Computed values

Crystal & Symmetry & Case & Functional & Remark & Result & expt. \\
\hline
Na$_{2}$CoAgH$_{6}$ & P-3m1, no. 164 & - & r²SCAN & - & electron effective mass m$_{n}$* (density of states) 1.3 m₀; N$_{C}$ (300 K) 3.9e+19 cm⁻³; energy difference between the first and second conduction bands 1.33 eV; hole effective mass 14 m₀; m$_{dh}$* 34 m₀; valence-band effective DOS at room temperature 4.9e+21 cm⁻³ & - \\
ScRu$_{2}$Al$_{2}$ & P4/mbm, no. 127 & - & r²SCAN & - & E$_{form}$ -0.62 eV per atom & - \\
LaPdAl & P-6m2 & - & GGA-PBEsol & - & computed VBM–CBM gap 0.00 eV & - \\
SrFeNiAs$_{2}$ & I-4m2, no. 119 & - & GGA-PBEsol & - & current-weighted average electron MFP ⟨ℓ⟩ at room temperature 3.3 nm; absolute spin polarisation of the current 0.0 % & - \\
Ni$_{2}$PtGe & I4/mcm, no. 140 & - & r²SCAN & - & unscreened Drude plasma frequency ħω_p 1.99 eV; lowest unscreened intraband plasma energy over electric-field directions 1.83 eV; lowest volume plasmon energy E$_{p}$ 17.87 eV; Q$_{LSP}$ (−ε′/ε″) at 633 nm 0.25; solar absorptance α$_{s}$ (opaque) 37 %; visible light transmittance of a 10 nm film 17 % & - \\
ZrHSeBr & R3m, no. 160 & - & r2SCAN+rVV10 & - & average volume per atom 19.1 Å³/atom & - \\
Ca$_{5}$Ge$_{2}$Sb$_{2}$ & Cmce, no. 64 & - & r2SCAN+rVV10 & - & E$_{form}$ -0.94 eV per atom & - \\
Sr$_{5}$Zr$_{3}$F$_{22}$ & P2$_{1}$2$_{1}$2, no. 18 & (001) slab, Sr-terminated, with Sr and 2 F beneath, from the bulk band edges & HSE & - & VBM depth below vacuum 9.25 eV & - \\
wurtzite-stannite copper cadmium germanium sulfide & Pmn2$_{1}$, no. 31 & copper-on-germanium antisite defect, in the growth environment that most promotes this defect & r2SCAN with HSE06 band edges & - & formation energy in the -3 charge state with the Fermi level at the valence band maximum 5.83 eV & - \\
TaO$_{2}$(100) [P4$_{2}$/mnm] on a Mg$_{3}$P$_{2}$O$_{8}$(011) [P2$_{1}$/c] substrate & - & - & r2SCAN+rVV10 & - & minimum atom–atom distance between film and substrate 1.98 Å; interface dipole Δ 0.36 eV & - \\
Ba$_{3}$Cu$_{2}$Ga$_{2}$ & C2/m, no. 12 & - & r²SCAN & - & energy width ΔE of the hyperbolic window 0.00 eV; average imaginary part of the interband relative permittivity (800–2500 nm) 30 & - \\
Mn$_{3}$Co$_{4}$Ge & I4/mmm, no. 139 & (100)-plane biaxial strain: +0.8% & GGA-PBEsol & - & min. optical phonon freq. at Γ (imag. as negative) 167.7 cm-1 & - \\
h-boron nitride & P6$_{3}$/mmc, no. 194 & pair made of a nitrogen monovacancy and aluminum replacing boron & HSE & shallow levels aren't counted & q$_{max}$ (most positive stable charge) 1 e & - \\
CuCdGaS$_{3}$ & Cm, no. 8 & - & r2SCAN + spin-orbit coupling & The undoped crystal's own electrons and holes change the coefficient by 10 μV/K or more up to 10¹⁸ per cm³ at 600 K and up to 10¹⁹ at 900 K, and the second set's often at heavier doping and lower temperature too. Those values, of which some even have their sign reversed, hang on the gap, and on giving electrons and holes the same relaxation time. r2SCAN usually makes a gap too narrow. HSE06 gives these bands a gap of 1.42 eV & σ/τ (undoped, 600 K) 0.028 ×10¹⁸ per Ω m s; σ/τ (undoped, 900 K) 0.28 ×10¹⁸ per Ω m s & - \\
RbKLiAs & R3m & - & r2SCAN+rVV10 shifted to the HSE06 gap & - & computed E$_{onset}$ − E$_{g}$ 0.04 eV; absorption threshold for vertical transitions at α = 10 μm⁻¹ 2.18 eV; linear absorption coefficient (direct transitions, 589 nm) 9.1 per μm; maximum theoretical PV efficiency for a 0.5-micrometer-thick absorber (direct absorption only) 24.4 % & - \\
wolframite-type iron vanadate & - & - & HSE & - & net magnetization 0.00 μB/atom & - \\
RbSnAlF6 & P1, triclinic & - & r²SCAN & doubtful & min. optical phonon freq. at Γ (imag. as negative) 24.43 cm-1; ε$_{∞}$ (isotropic average) 2.372; static refractive index n(0) averaged over directions 1.540 & - \\
EuMg$_{2}$OsH$_{8}$ & P-3m1, no. 164 & - & r²SCAN & - & electron effective mass m$_{n}$* (density of states) 0.93 m₀; N$_{C}$ (300 K) 2.3e+19 cm⁻³; energy separation to the next conduction band of the same spin 1.21 eV; energy offset to the CBM of the other spin channel 0.25 eV; hole effective mass 2.5 m₀; m$_{dh}$* 1.7 m₀ & - \\
PrGeSi & Imma, no. 74 & - & r²SCAN & - & second-order elastic constant C$_{44}$ 9.9 GPa; second-order elastic constant C$_{55}$ 18.1 GPa; second-order elastic constant C$_{66}$ 52.9 GPa & - \\
BiOCl on MoS2 & - & - & r2SCAN+rVV10 & - & interlayer binding energy per unit area 14.0 meV/Å^2; interlayer spacing 3.33 Å & - \\
iron(II) oxide (FeO) & P6$_{3}$/mmc, no. 194 & spin spiral with a rotation angle of 120° & GGA-PBEsol & - & density of states within about 0.4 eV of the Fermi energy 1.081 states/eV per atom; largest on-site spin moment 3.364 μ_B & FeO (Fm-3m): ordered moment = 4.03 μB (for Fe, for the composition Fe₀.₉₉O, at 8 K, by neutron diffraction, on a powder) \\
BaZn(CO$_{3}$)F$_{2}$ & P6$_{3}$/m, no. 176 & chlorine replacing oxygen & r2SCAN with HSE06 band edges & further charges may be stable & zero-phonon line (ZPL) for hole capture at q = -1 4.52 eV; lattice relaxation energy for hole capture by the -1 charge state 2.10 eV; mean energy of the phonons coupled to hole capture by a centre of charge -1 62 meV; classical activation energy for non-radiative capture of a hole by the defect with charge -1 0.70 eV; emission peak energy for radiative hole capture in charge state -1 2.42 eV; luminescence band width at room temperature for capture of a hole by the defect with charge -1 0.93 eV & - \\
ZnBe$_{31}$O$_{32}$ & P3m1, no. 156 & - & r²SCAN & - & average volume per atom 7.0 Å³/atom & - \\
MnFe3B4 & Pmm2 & - & HISS & - & net magnetization 1.18 μB/atom & - \\